Calculated properties

[DFT-r2SCAN] HfMoN2 (P-6m2, No. 187): formation energy per atom = -0.95 eV per atom
[PBE+D3(BJ)] Hf3ZrS4Se4 (Pm, No. 6), freestanding sheet, 2-layer: cleavage energy Ecl = 0.43 J m⁻²
[DFT-r2SCAN] CuO (P42/m, No. 84): total magnetic moment per atom = 0.25 μB per atom
[linear response in PBEsol] BaIrSi (P213): electron-phonon coupling strength = 0.98
[RPBE] SrNi2Ge2 (103) surface (I4/mmm, No. 139): hydrogen adsorption energy calculated with the RPBE functional = 0.13 eV, nitrogen adsorption energy calculated with the RPBE functional = 0.85 eV, hydrogen adsorption energy minus nitrogen adsorption energy calculated with the RPBE functional = -0.73 eV
[DFT-PBEsol] ordered Sn0.25Si0.75 (Fmm2, No. 42), biaxial ε∥ = +1%, (001) plane (remark: doubtful: the gap is so narrow that the bands may be crossed or inverted): theoretical energy gap = 0.07 eV
[DFT-PBE] NiCuAl2 (P4/mmm, No. 123): softest optical mode frequency at q = 0 (negative if unstable) = 143.0 cm^-1
[isotropic Eliashberg theory in r²SCAN] BaRu2P2 (I4/mmm, No. 139): superconducting transition temperature from isotropic Eliashberg theory = 0.0 K
[DFT-r2SCAN] PbSi2 (P3m1, No. 156): mass per unit volume = 5.584 g/cm³, average nearest-neighbour interatomic distance = 2.476 Å, a-axis length = 4.164 Å, c-axis lattice parameter = 20.86 Å, mean Pb-site bond distance (CN = 4) = 2.667 Å
[DFT-HSE06] Ba3FeO4 (P63/m, No. 176): theoretical smallest direct band-gap energy Eg,dir = 3.22 eV, mass per unit volume = 5.61 g/cm³
[DFT-r2SCAN] Hf6TcBi2 (P-62m, No. 189): mass per unit volume = 13.33 g/cm³, cohesive energy Ec = 5.68 eV per atom, DOS at the Fermi level = 0.83 per eV per atom
[DFT-r2SCAN] double perovskite Pb2MgTeO6 (R-3, No. 148): cell volume per atom = 12.8 Å3/atom [expt.: Pb2MgTeO6 (Fm-3m): volume 12.72 Å³/atom (diffraction)]
[DFT-r2SCAN] Ba2MnS3 (C2221, No. 20): maximum atomic magnetic moment μ_max = 4.00 μB, μ_0M_s = 0.00 T, magnetic energy difference ΔE = E_other − EFM (lowest-energy other order) = -109 meV per magnetic atom [expt.: Ba2MnS3 (orthorhombic Pnma): ordered moment 3.38 μB (single crystal, for Mn, 4 K, single-crystal neutron diffraction)]
[DFT-r2SCAN] TiSiO4 (F-43m), +1.2% shear strain between [110] and [001] (remark: doubtful: it includes the strain energy of another functional's geometry): ΔE vs. the undeformed cell = 0.376 meV/atom
[DFT-r2SCAN] Li2As (Pnma, No. 62): total magnetic moment per atom = 0.00 μB per atom
[PET-OMat-S (machine-learned potential)] rock-salt ZnTe (Fm-3m, No. 225): cell volume per atom = 24.2 Å3/atom [expt.: ZnTe (F-43m): volume 28.22 Å³/atom (diffraction)]
[DFT-r2SCAN] Mn5S6 (C2/m, No. 12): maximum atomic magnetic moment μ_max = 4.26 μB, μ_0M_s = 0.00 T, spin polarization ratio at the Fermi energy (absolute value) = 0.0 %
[DFT-r2SCAN] LiReMn2H6 (Fm-3m, No. 225): mass per unit volume = 6.44 g/cm³, E_hull (compound itself excluded from the hull) = 74 meV/atom, cohesive energy Ec = 3.05 eV per atom
[PET-OMAD-S (machine-learned potential)] ordered Ga0.5Al0.5P (P3m1, No. 156): compression modulus = 80 GPa
[DFT-r2SCAN] PtRh2O4 (P2/c, No. 13): formation energy per atom = -0.61 eV per atom
[r²SCAN+rVV10] Rb5OI2Br (P4/mmm): mass per unit volume = 3.58 g/cm³, E_hull (compound itself excluded from the hull) = 28 meV/atom, cohesive energy Ec = 2.84 eV per atom
[DFT-r2SCAN] Mg3VPt4 (I4/mmm): formation energy per atom = -0.74 eV per atom
[DFT-PBEsol] ordered Zr0.75Ti0.25N (Pm-3m, No. 221): vL (polycrystal) = 8.445 km/s, polycrystalline transverse sound velocity = 4.906 km/s, Debye temperature from elastic wave velocities = 722.4 K
[DFT-HSE06] K2BaS2 (P-3m1, No. 164): theoretical energy gap = 3.66 eV
[DFT-PBEsol] gray antimony (Sb): Drude ħω_p (ab-plane component) = 2.734 eV, Drude plasma energy ħω_p along the c axis = 1.932 eV, orientation-averaged ρλ product = 72.66 10⁻¹⁶ Ω m², ρλ perpendicular to the c-axis = 62.61 10⁻¹⁶ Ω m², (ρλ)_c = 107.0 10⁻¹⁶ Ω m²
[PBE+D3(BJ)] CdI2-type PtSe2, freestanding sheet, 5-layer: cleavage energy Ecl = 0.73 J m⁻²
[revPBE] Ba2N (R-3m, No. 166), [11-20], [0001] shear strain component = +2.25%: theoretical energy gap = 0.00 eV [expt.: unstrained Ba2N (R-3m): band gap 0 eV (metallic, no gap)]
[r²SCAN+rVV10] Na2TiCl6 (P-31m, No. 162): formation energy per atom = -2.00 eV per atom
[PET-OMAD-S (machine-learned potential)] wurtzite MgS: compression modulus = 56 GPa [expt.: MgS (Fm-3m): bulk modulus 78.9 GPa (powder, high-pressure equation of state)]
[DFT-r2SCAN] NaSbF6 (Fm-3m, No. 225), P = 3 GPa (remark: doubtful): volumetric strain = -7.657 %
[r²SCAN+rVV10] W3O4Cl8 (P2): mass per unit volume = 4.54 g/cm³, E_hull (compound itself excluded from the hull) = 28 meV/atom, cohesive energy Ec = 4.70 eV per atom, DOS at the Fermi level = 0.14 per eV per atom
[GW (G0W0 from PBE)] ordered In0.5Al0.5P (P3m1, No. 156), lattice parameters set to GaAlP2 values: theoretical direct gap Eg,dir = 2.798 eV [expt.: In0.5Al0.5P (zincblende random alloy, F-43m): smallest direct gap 2.6 eV (film, low-temperature optical absorption)]